Calculated properties

DFT-HSE06 predicts that Ta4La6Sr5O24 (space group #15) has a calculated Eg of 5.09 eV.
DFT-HSE06 gives magnesium metagermanate (MgGeO3) (space group #146) (-3.6% biaxial strain in the (0001) plane) a calculated Eg of 4.99 eV. Experiment gives unstrained MgGeO3 (Pbca) an optical gap of 5.68 eV (polycrystal, 295 K, diffuse reflectance).
DFT-HSE06 gives BaSnS2 (space group P21/c) (on the r2SCAN+rVV10 structure) a calculated Eg of 2.38 eV. In experiments on BaSnS2 (P21/c), the band gap is 2.4 eV (monoclinic).
HSEsol gives In2AsAlSb4 (space group Pm) a calculated Eg of 0.00 eV.
rSCAN predicts that RbKCu2C4 (space group P-4m2) (at 2 GPa) has a calculated Eg of 1.73 eV.
HSE12s predicts that ZnCuNiSr (space group #160) has a calculated Eg of 0.00 eV.
evGW0@PBEsol gives SnCaSrO4 (space group #63) a calculated Eg of 4.90 eV.
DFT-HSE06 gives TiZrThO6 (space group #8) (-0.8% uniaxial strain along [100]) a calculated Eg of 5.03 eV.
DFT-HSE06 gives Sn2BaTe3 (space group #164) a calculated Eg of 1.12 eV.
N12 predicts that Pb3SiGe4 (space group #38) has a calculated Eg of 0.00 eV.
DFT-HSE06 gives Tl3RbCl4 (space group #65) a calculated Eg of 3.41 eV.
HSE06+D3 gives Bi2Br4ICl (space group #8) a calculated Eg of 3.55 eV.
GW (G0W0 from HSE06) predicts that K2Pt4SeS5 (space group Cm) (on the lattice of Rb2Pt4SeS5) has a calculated Eg of 2.50 eV.
DFT-HSE06 gives GaNiFeV (space group #216) a calculated Eg of 0.00 eV.
WC predicts that Cd5S2Se3 (space group #139) (-2.4% uniaxial strain along [001]) has a calculated Eg of 0.00 eV.
DFT-PBEsol gives Pt12Cr (space group #204) (remark: not the ground state) a calculated Eg of 0.00 eV.
HSE03+SOC predicts that Zr3SSeTe4 (space group #156) (+1% biaxial strain in the (0001) plane) has a calculated Eg of 0.00 eV.
DFT-HSE06 predicts that NbScSi2O8 (space group #119) has a calculated Eg of 4.49 eV.
LC-ωPBE gives BaSn2S5 (space group Pccn) (on the r2SCAN+rVV10 structure) a calculated Eg of 7.25 eV. When BaSn2S5 (orthorhombic) is measured, the band gap is 2.35 eV (single crystal, approximate value).
DFT-HSE06 predicts that AgYSe2 (space group #113) has a calculated Eg of 1.83 eV.
DFT-HSE06 predicts that SiGe3O8 (space group #81) has a calculated Eg of 6.13 eV.
r²SCAN+U gives NbNi4ZnO8 (space group #160) a calculated Eg of 0.00 eV.
DFT-HSE06 predicts that Ir2Eu (space group #227) has a calculated Eg of 0.00 eV. When Ir2Eu (Fd-3m) is measured, the band gap is 0 eV (a metal, no gap).
optB88-vdW predicts that C26H20N2O4Te4 (space group C2/c) has a calculated Eg of 0.67 eV.
DFT-PBEsol gives CuBe4Si (space group F-43m) a calculated Eg of 0.00 eV.
GW (G0W0 from r²SCAN) predicts that NbBiBa2O6 (space group #148) has a calculated Eg of 3.43 eV. Measurements on NbBiBa2O6 (double perovskite, R-3) find a band gap of 2.8 eV (film, 300 K, UV-vis-NIR absorption).
SCAN+rVV10 gives V2SiMoC4 (space group #156) a calculated Eg of 0.00 eV.
r²SCAN+rVV10 gives FeN2F2 (space group #12) a calculated Eg of 1.29 eV.
DFT-HSE06 predicts that Sr-celsian (strontium aluminosilicate) (space group #15) has a calculated Eg of 6.54 eV.
DFT-HSE06 predicts that Cu2Sn2Ca3As4 (space group #164) (remark: doubtful) has a calculated Eg of 0.25 eV.
r²SCANh gives K2HgSnSe4 (space group I-42m) a calculated Eg of 2.52 eV. Measurements on K2HgSnSe4 (tetragonal) find a band gap of 2.01 eV.
DFT-HSE06 gives CuIn3Sb2Te2 (space group P-4m2) a calculated Eg of 0.56 eV.